Simulation summary

## c-BN, +2% isotropic strain within the (110) plane
PBE+D3 results
volume: 6 Å³ per atom
experiment: unstrained BN (F-43m): volume 5.91 Å³/atom (diffraction)

## 3C-GaP
HSE06@PBE results
calculated band gap: 2.3 eV
experiment: band gap 2.26 eV (zinc blende, indirect)

## CsK₂As in Fm3̄m
HSE06 hybrid DFT results
calculated band gap: 1.7 eV

## TaW₂N₃ in P6̄2m
r2SCAN meta-GGA results
lowest optical phonon at the zone centre (negative if imaginary): 118.2 cm⁻¹
resistivity from phonons at 300 K (in the basal plane): 25.52 μΩ cm
resistivity from phonons at 300 K (along c): 25.19 μΩ cm
electron-phonon coupling constant λ: 0.973
electrons' mean free path at 300 K: 3.293 nm

## rhombohedral LaAlO₃
SCAN results
calculated band gap: 4.4 eV
experiment: band gap 5.6 eV (single crystal, optical measurement)

## TaZr2NbN4 in P-6m2
r2SCAN meta-GGA results
lowest optical phonon at the zone centre (negative if imaginary): 94.77 cm⁻¹

## BaSrLu₂O₅ in P4/mmm
HSE06 hybrid DFT results
calculated band gap: 4.0 eV

## Sn₂S₃Se in Cm, isolated sheet, layer number N = 1
PET-OMAD-S+D3(BJ) (machine-learned potential) results
cleavage energy: 0.5 J/m²

## LuRh₃Be₂ in P6/mmm
r2SCAN meta-GGA results
formation energy: -0.7 eV per atom

## Cs₂AgGaF₆ in P6₃mc
HSE06 hybrid DFT results
calculated band gap: 4.9 eV

## PtO₂, isolated sheet, parallel-stacked bilayer, O on top of O
SevenNet-0+D3(BJ) (machine-learned potential) results
binding energy of the two layers: 0.214 J/m²

## PrMg₂Rh₂Zn₂ in P4₂/mnm
r2SCAN meta-GGA results
density: 6.99 g/cm³
energy above competing phases: 50 meV/atom
states at Fermi level: 0.44 per eV per atom